Laboratory data

## FePO4 (berlinite type (alpha-FePO4), P3121, 18 atoms per cell, powder XRD)
Experimental results
conventional cell volume: 246.2 Å³

## SiO2 (α-cristobalite, P41212, 12 atoms per cell)
Experimental results
conventional cell volume: 171.2 Å³

## PrNi5 (D2d, P6/mmm, Z = 1)
Experimental results
conventional cell volume: 83.9 Å³

## CaTe2O5 (P21/c, Z = 4, 293 K, diffraction)
Experimental results
conventional cell volume: 540 Å³

## H7C2SBrN4 (P-1, 30 atoms per cell, 295 K, diffraction)
Experimental results
conventional cell volume: 344.2 Å³

## KEuPS4 (Pnma, Z = 4, 168 K, diffraction)
Experimental results
conventional cell volume: 723 Å³

## YPO4 (I41/amd, 24 atoms per cell, diffraction)
Experimental results
conventional cell volume: 285 Å³

## PbTe (rocksalt, Fm-3m, 8 atoms per cell, 300 K, powder X-ray diffraction)
Experimental results
conventional cell volume: 269.5 Å³

## NiRh2S4 (spinel, Fd-3m, Z = 8, impure sample)
Experimental results
conventional cell volume: 895.8 Å³

## FeF3 (DO12, R-3c, hexagonal axes, Z = 6)
Experimental results
conventional cell volume: 316.9 Å³

## InMoHSeO7 (C2/c, Z = 8, 293 K, diffraction)
Experimental results
conventional cell volume: 1146 Å³

## ZnAl2Te4 (defect chalcopyrite, I-4, Z = 2, 298 K, structure type marked uncertain)
Experimental results
conventional cell volume: 420 Å³